Simulation summary

Within PBEsol, LiCrO2 (space group C2/m) (-0.75% biaxial strain in the (001) plane) is found to have a largest on-site spin moment of 2.586 μB, an energy difference ΔE with respect to the unstrained lattice of 1.186 meV/atom and a direction-averaged in-plane stress σ_ip (positive for tension) of -2.549 GPa. As measured, unstrained LiCrO2 (R-3m) has an ordered moment of 2.68 μB (for Cr, give or take 0.13).